Simulation summary

Calculations on Se4 Sn1 Zr1 (Pmn21) with r2SCAN+rVV10 yield a reflection dip wavelength λ_dip of 500 nm and a reflectivity at the dip wavelength of 28 %.
Calculations on In1 Mg3 Rh3 (R-3m) with HSE06 yield a calculated band gap of 0.0 eV.
Calculations on F6 Fr2 Ni1 (Fm-3m) (ε_biax = +0.75% in the (001) plane) with r2SCAN (remark: doubtful) yield a me* of 5.66 m_0.
With r2SCAN, we obtain for Ag1 Ge2 Sc1 (P4/mmm) an absorption cross section per particle volume (C_abs/V) for a small sphere immersed in water, 400 to 700 nm of 14 μm²/μm³ and an absorption cross section per particle volume (C_abs/V) for a small sphere immersed in water, 700 to 1350 nm of 4.3 μm²/μm³.
Calculations on Cr1 V5 (Cmmm) with r2SCAN yield a L* of 78, a CIELAB red-green coordinate a* of -1, a CIELAB b* of 0.00 and a chroma in the CIE L*a*b* colour space of 1.
With r2SCAN, we obtain for Ca1 Mg14 O16 Zn1 (Pmmm) a splitting of the top two valence bands of 0.63 eV.
With r2SCAN, we obtain for Nb2 Ru3 Zn1 (P-3m1) a modulus of rigidity (G) of 108 GPa and an elastic modulus of 282 GPa.
With r2SCAN, we obtain for Ga2 Ir1 La2 (C2/m) a modulus of rigidity (G) of 14.3 GPa, an elastic modulus of 40.3 GPa, a Poisson's ratio (μ) of 0.41, a volumetric mass density of 8.41 g cm⁻³, a bulk modulus under hydrostatic loading of 70.3 GPa and a universal elastic anisotropy index of 4.2.
With r2SCAN+SOC, we obtain for holes in AgInGeTe4 (I-4) (remark: The undoped crystal's own electrons and holes change the coefficient by 10 μV/K or more up to 10¹⁸ per cm³ at 900 K, and the second set's often at heavier doping and lower temperature too. Those values hang on the gap, and on giving electrons and holes the same relaxation time. r2SCAN usually makes a gap too narrow. HSE06 gives these bands a gap of 1.10 eV) a peak τ-scaled power factor σS²/τ at 600 K under the constraint abs(S) ≥ 100 μV K⁻¹ of 19 ×10¹⁰ W/(m K² s).
Calculations on Cu2 Pd3 Zn4 (C2/m) with r2SCAN yield a Cu-site Vzz of 3.97 ×10²¹ V/m², a quadrupole asymmetry parameter for copper of 0.15, a Cu quadrupolar coupling constant CQ (absolute value) of 21.1 MHz and a highest nuclear quadrupole resonance frequency of copper of 10.6 MHz.
With r2SCAN, we obtain for Hf3 O8 Ti1 (P-1) a convex hull distance ΔE_hull of 27 meV atom⁻¹, a cohesive energy Ec of 7.53 eV/atom, a volumetric mass density of 8.84 g cm⁻³ and a formation energy E_f calculated with spin–orbit coupling (SOC) of -3.652 eV/atom.
With r2SCAN+rVV10, we obtain for C15H8ClNO2 (P-1) an electron DOS effective mass of 10 m_0, a Nc at room temperature of 8.5e+20 per cm³, a gap to the next-higher conduction band of 0.00 eV, a mh* of 8.4 m_0, a DOS effective mass m*_DOS (holes) of 5.6 m_0 and a valence band effective density of states Nv at room temperature of 3.3e+20 per cm³.
Calculations on Ba2 Nb1 O6 Tl1 (R-3) (-0.8% uniaxial deformation along [0001]) with PBEsol (remark: doubtful) yield a hole effective mass (harmonic mean over directions) of 0.783 m_0.
With r2SCAN, we obtain for CaMn2P2 (I4/mmm) a density of states N(E) averaged over approximately EF ± 0.2 eV of 0.504 states/eV per atom, a spin polarisation near the Fermi level of -42.75 % and a largest atomic spin magnetic moment of 1.534 μ_B. Measurements on CaMn2P2 (P-3m1) find an ordered moment of 4.2 μB (single crystal, for Mn, 6 K, single-crystal neutron diffraction).
Calculations on a neutral Hg vacancy (site 1 of 4) in Hg7 S1 Te6 (I-4m2) (28 atoms per supercell) with r2SCAN yield a mean outward relaxation of the nearest neighbours around the defect of -0.298 angstrom and a largest displacement of a host atom of 0.314 angstrom.
Calculations on Co2ZrSn (P4/mmm) with r2SCAN yield a calculated band gap of 0.0 eV.
Calculations on Ba1 C1 F1 (C2/m) (under +1.5% shear between [100] and [010]) with HSE06 (remark: doubtful) yield a me* of 0.86 m_0.
With PBEsol, we obtain for Mo1 N4 Nb1 Zr2 (Pmm2) a lowest Γ-point phonon frequency excluding acoustic modes (imaginary reported as negative) of 128.9 cm-1, an EPC constant λ of 0.541 and an electronic mean free path at room temperature of 3.712 nm.
With r2SCAN, we obtain for Ba1 Be2 Ge2 O7 (Pmn21) an E_form of -2.5 eV/atom.
With r2SCAN, we obtain for PrPO4 (P21/c) (at 600 K) a phonon frequency at 50% of cumulative κ_lat (grain size 100 nm) of 70 cm-1 and a phonon frequency at 90% of cumulative κ_lat (grain size 100 nm) of 403 cm-1.
Calculations on Co1 Sn4 Y2 (Amm2) with r2SCAN yield a calculated E_gap with SO coupling of 0.00 eV.
Calculations on a neutral Al-on-Cd antisite defect in Al6 Cd4 O12 S1 (I-43m) (supercell size: 46 atoms, reference: pure elements) with SevenNet-l3i5 (machine-learned potential) yield a defect formation energy of -2.2 eV.
Calculations on holes in MgAgAs-type ErPdSb with r2SCAN+SOC (remark: The undoped crystal's own electrons and holes change the coefficient by 10 μV/K or more up to 10¹⁸ per cm³ at 300 K, up to 10¹⁹ at 600 K and up to 10²⁰ at 900 K, and the second set's often at heavier doping and lower temperature too. Those values hang on the gap, and on giving electrons and holes the same relaxation time. In the DFT code and without spin-orbit coupling, HSE06 gives these bands a gap of 0.43 eV) yield a peak τ-scaled power factor σS²/τ at 600 K under the constraint abs(S) ≥ 100 μV K⁻¹ of 16 ×10¹⁰ W/(m K² s).
Calculations on Ge1 Ni1 Sr1 (Pnma) with r2SCAN yield a Sr-site Vzz of -4.05 ×10²¹ V/m², a quadrupole asymmetry parameter for strontium of 0.58, a Sr quadrupolar coupling constant CQ (absolute value) of 29.8 MHz, a highest nuclear quadrupole resonance frequency of strontium of 4.84 MHz, a Ni-site Vzz of -2.91 ×10²¹ V/m² and a quadrupole asymmetry parameter for nickel of 0.57.
Calculations on Hf1 P1 Sc1 Se1 (R3m) with r2SCAN yield a reflection dip wavelength λ_dip of 490 nm and a reflectivity at the dip wavelength of 31 %.
Calculations on Al1 As1 S1 Zn1 (R3m) with r2SCAN+SOC yield an intrinsic Seebeck coefficient at 900 K with DOS scattering of -935 uV/K.
With r2SCAN, we obtain for Al2 Ca1 Cu2 (I4/mmm) a (ρλ)_max (worst transport axis) of 12.8 ×10⁻¹⁶ Ω m².
Calculations on Ca2 Mg1 Te4 Y1 (P2/m) with r2SCAN+rVV10 yield an interband contribution to ε2 at 3 eV of 1.3 and an interband contribution to ε2 at 5 eV of 11.
With HSE06, we obtain for C10H6N2O4 (P-1) a calculated band gap of 2.8 eV.
Calculations on electron transport in aluminum vanadate (AlVO4) (C2221) with r2SCAN+SOC yield a Seebeck coefficient α for a doping density of 1e+18/cm³ at 900 K of -847 uV/K, a Seebeck coefficient α for a doping density of 1e+19/cm³ at 900 K of -648 uV/K, a Seebeck coefficient α for a doping density of 1e+20/cm³ at 900 K of -450 uV/K and a Seebeck coefficient α for a doping density of 1e+21/cm³ at 900 K of -251 uV/K.
With r2SCAN+rVV10 shifted to the HSE06 gap, we obtain for Cl2 S2 U1 (C2/m) a n(0) of 2.10, a high-frequency dielectric constant of 4.39, an index of refraction at 589 nm of 2.19, an optical birefringence (λ → ∞) of 0.133, a birefringence at a wavelength of 589 nm of 0.180 and a direct absorption onset at α = 1 μm⁻¹ of 2.67 eV.
With r2SCAN, we obtain for LaRh4Cu (P-6m2) a La 5d partial density of states at the Fermi level per eV per La atom of 0.24, a La 4f partial density of states at the Fermi level per eV per La atom of 0.057, a Rh 4d partial density of states at the Fermi level per eV per Rh atom of 1.04 and a Cu 3d partial density of states at the Fermi level per eV per Cu atom of 0.17.